First-principles data

compound, symmetry, case, experiment, method, remark, result
AlB2-type hafnium diboride, P6/mmm, -, formation enthalpy -80 kcal/mol (298 K), DFT (r2SCAN), -, formation energy from the elements -1.1 eV per atom
Mg3SeS2, Cc, -, -, DFT (r2SCAN), -, highest lattice vibrational frequency 411 cm^-1; highest LO phonon frequency at Γ 411 cm^-1; mean phonon frequency 230 cm^-1; Debye temperature from the mean phonon frequency 440 K; largest frequency gap in the phonon band structure 24 cm^-1; phonon zero-point energy EZP 42.7 meV atom⁻¹
Cd substituting for Al or Ga at the Al0.5Ga0.5As/GaAs(001) interface, -, 1.56 × 10¹⁴ atoms per square centimeter, -, hybrid DFT (HSE06), -, "energy change on moving the impurity from the main interface site to the Ga site in the bulk of GaAs -0.01 eV; site energy w.r.t. the main interface site (substituting for Ga, 4th GaAs atomic layer) 0.00 eV; total energy with the impurity replacing Ga in the first atomic layer of Al0.5Ga0.5As minus that with it at the main interface site 0.01 eV; energy change on moving the impurity from the main interface site to the Ga site in the bulk of Al0.5Ga0.5As 0.04 eV"
Rh2TiGa, Fm-3m, -, -, DFT (r2SCAN), -, reflection dip wavelength λ_dip 490 nm; reflectance at the dip 41 %
hilgardite-1A (Ca2B5O9Cl·H2O), P1, n-type carriers, -, r2SCAN + spin-orbit coupling, -, "Seebeck coefficient (1e+18 cm⁻³ doping, 600 K) -516 uV/K; Seebeck coefficient (1e+19 cm⁻³ doping, 600 K) -320 uV/K; Seebeck coefficient (1e+20 cm⁻³ doping, 600 K) -142 uV/K; Seebeck coefficient (1e+21 cm⁻³ doping, 600 K) -39 uV/K"
PtFe3N, Pm-3m, "(110) facet, top layer 2 Fe, then FePtN", -, DFT (r2SCAN), -, vacuum work function 3.9 eV
HgAg2SiTe2Se2, Fmm2, -, -, r2SCAN+rVV10, -, electron effective mass along b 0.072 mₑ; conduction-band effective mass along a 0.11 mₑ; effective mass of electrons along the crystallographic c axis 0.14 mₑ
"a-Ta2O5-SiO2 (42.9 mol% Ta2O5, balance SiO2)", -, -, -, r2SCAN+rVV10, a learned potential made the glass, dens. 5.46 g/cm³
CaYO4, Cm, -, -, DFT (r2SCAN), -, elastic modulus c44 34.7 GPa; elastic modulus c55 42.4 GPa; elastic modulus c66 7.8 GPa; elastic modulus c15 -15.0 GPa; elastic modulus c25 14.4 GPa; elastic modulus c35 15.8 GPa
C16H18NO3P, P-1, -, -, r2SCAN+rVV10, -, formation energy relative to the convex hull 158 meV atom⁻¹; cohesive energy Ec 4.94 eV per atom; mass per unit volume 1.43 g/cm³
rubidium tetrachloroaurate (RbAuCl4), P2_1/c, in the KAuCl4 lattice, "unstrained RbAuCl4 (layered ABX4 type, monoclinic, C2/c): optical gap 2.37 eV (powder absorption spectroscopy)", HSE06@PBE, -, calculated band-gap energy 2.7 eV
GaAgAu2Ba, I-4m2, -, -, DFT (PBEsol), -, atomic volume 23 A^3/atom
In2Te2S, Imm2, -, -, r2SCAN+rVV10, without LO-TO splitting, ω_max(Γ) 333 cm^-1
Rh2Sb, Pnma, -, -, PBEsol + spin-orbit coupling, -, phonon energy at which the cumulative resistivity at 77 K reaches 50% of its total 12 meV
lanthanum yttrium oxide (LaYO3), P2/m, -, -, r2SCAN+D3(BJ), -, mean electronic dielectric constant ε∞ 4.289; orientationally averaged refractive index in the long-wavelength limit 2.071
2H-tungsten diselenide, P6_3/mmc, O-Ta pair (O_{Se}–Ta_{W}), -, hybrid DFT (HSE06), -, E_bind for (O_{Se}–Ta_{W})⁰ formed from O_{Se}⁰ + Ta_{W}⁻ + h⁺ (positive means attraction) 0.40 eV; E_bind for (O_{Se}–Ta_{W})⁻ formed from O_{Se}⁰ + Ta_{W}⁻ (positive means attraction) 0.25 eV